Simulation summary

| Formula | Symmetry | System | Method | Remark | Result | experimental value |
|---|---|---|---|---|---|---|
| 6H-SiC | P6₃mc | - | LAK | - | hole conductivity effective mass (directional harmonic mean) 0.601 m_e | hole mass = 1 m_e (6H, p-type, Hall measurements) |
| BaCuAu | P63/mmc | (10-13) surface | r²SCAN+rVV10 | - | surface energy σ 0.84 J/m^2 | - |
| Fe5B3 | I4/mcm | - | DFT (r2SCAN) | - | magnetization M 1.45 Bohr magnetons per atom | - |
| Pb₄O₃Br₂ | P4₂/mcm | - | DFT (PBE) | - | atomic volume 24.8 Å^3/atom | - |
| AlB₂P₂As | I4̄m2 | - | r²SCAN+D4 | doubtful | CBM effective mass 0.39 m_e | - |
| Li2UPt2 | I4/mmm | - | DFT (r2SCAN) | - | magnetization M 0.00 Bohr magnetons per atom | - |
| Sr₂CdP₂ | Pmmn | - | DFT (r2SCAN) | - | mh* along the heaviest direction 1.58 m_e; energy separation to the next band at the valence band maximum 0.35 eV; smallest splitting between the lowest and next conduction bands near the conduction band minimum 0.50 eV; smallest separation ΔE_min to the next band for near-edge hole states 0.28 eV; energy separation between the CBM and the opposite-spin conduction band edge 0.00 eV; splitting between the spin-up and spin-down valence band maxima 0.00 eV | - |
| hcp Zn | - | +3.6% uniaxial strain along [11-20] | DFT (r2SCAN) | doubtful: the k-mesh, or the interpolation on it, may be too coarse | strain energy 8.684 meV per atom; applied uniaxial stress (σ > 0 for tension) 3.935 GPa | - |
| ThPb | Fm3̄m | - | PBEsol with the coupling to phonons | - | γ 1.63 mJ/(mol K²) | - |
| LiPdIn₂ | Fm3̄m | - | PET-OMAD-S (machine-learned potential) | without LO-TO splitting | highest Γ-point phonon frequency 309 1/cm | - |
| BePdF₆ | R3̄ | - | DFT (r2SCAN) | - | crystal density 4.76 g/cm³; energy above the lowest-energy combination of other phases 68 meV per atom; energy of cohesion 3.74 eV per atom | - |
| CoC4N3 | R-3c | - | DFT (r2SCAN) | - | crystal density 2.86 g/cm³; energy above the lowest-energy combination of other phases 585 meV per atom; energy of cohesion 5.61 eV per atom | - |
| RbKSe₃ | Cmc2₁ | - | DFT (r2SCAN) | - | crystal density 3.64 g/cm³; energy above the lowest-energy combination of other phases 12 meV per atom; energy of cohesion 2.78 eV per atom | - |
| K₂LiFeI₆ | P2₁/c | - | r²SCAN+rVV10 | - | E_f -1.04 eV per atom | - |
| Al₂PAs | P3m1 | +1.2% biaxial strain in the (11-20) plane | GFN1-xTB (tight binding) | - | strain energy 2.512 meV per atom; average of the two in-plane principal stresses (tension taken as positive) 1.553 GPa | - |
| spinel ZnIn2O4 | Fd-3m | - | DFT (PBEsol) | - | crystal density 6.688 g/cm³; average nearest-neighbor distance 2.068 Å; lattice parameter a 8.934 Å; average distance from the Zn site to its 4 nearest neighbors 2.022 Å | - |
| LaRu₄Be₄ | P4₂/n | - | DFT (r2SCAN) | - | E_f -0.16 eV per atom | - |
| Cs₂LiAlBr₆ | Fm3̄m | - | r²SCAN+rVV10 | - | crystal density 4.38 g/cm³; energy above the lowest-energy combination of other phases 27 meV per atom; energy of cohesion 3.29 eV per atom | - |
| BaSr3S4 | Pm-3m | - | DFT (r2SCAN) | - | electronic dielectric permittivity εel (r2SCAN meta-GGA) 4.31 | - |
| zinc-blende SiGe | - | at 1.5 GPa | GFN1-xTB (tight binding) | - | atomic volume 22.7 Å^3/atom | - |
| Li₂BeSi | P6₃/mmc | - | DFT (PBE) | - | atomic volume 13.8 Å^3/atom | - |
| Mn₃F₈ | P2 | - | r²SCAN+U+rVV10 | - | calculated smallest valence-to-conduction band separation at the same k-point 1.09 eV | - |
| Au | Fm3̄m | - | DFT (PBEsol) | - | elastic constant C44 35.86 GPa; Poisson's ratio (Voigt–Reuss–Hill average) 0.434; vL (polycrystal) 3.293 km s⁻¹; shear sound speed (polycrystalline) 1.123 km s⁻¹; Debye temperature derived from elastic moduli 148.0 K | C44 = 42 GPa (fcc, 298 K), Poisson's ratio = 0.44 (annealed), longitudinal speed of sound = 3.291 km/s (298 K, quasi-isotropic), transverse speed of sound = 1200 m/s, or 1.2 km/s (293 K, hard-drawn), Debye temperature = 170 K (approximate) |
| Li2CAs2 | I4/mmm | - | DFT (r2SCAN) | doubtful | CBM effective mass 0.30 m_e | - |
| LiTiTe2 | P-3m1 | - | LDA+U | - | calculated E_gap 0.00 eV | - |
| Hf2TiN3 | P-3m1 | - | PET-OMAD-S (machine-learned potential) | - | GH 149.3 GPa; aggregate Young's modulus Y (VRH) 372.8 GPa; elastic constant C11 428.3 GPa; elastic constant C12 126.2 GPa; elastic constant C13 181.0 GPa; elastic constant C33 389.1 GPa | - |
| NbTaW₂ | P4/mmm | - | DFT (PBEsol) | - | atomic volume 16.5 Å^3/atom | - |
| MgTa₂O₆ | P4₂/mnm | - | DFT (r2SCAN) | - | calculated smallest valence-to-conduction band separation at the same k-point 3.44 eV | band gap = 4.28 eV (absorption edge in optical transmission) |
| GeS | Cmcm | - | r²SCAN+D4 | - | E_f -0.28 eV per atom | GeS (Pnma): formation enthalpy = -69 kJ/mol (298 K) |
| Li₉Hg | R3̄m | - | DFT (PBEsol) | - | magnetization M 0.00 Bohr magnetons per atom | - |
| InAlN₂ | R3m | - | DFT (PBE) | - | CBM effective mass 0.13 m_e | - |
| SrZrAs | I4/mmm | - | r²SCAN+rVV10 | - | E_f -0.97 eV per atom | - |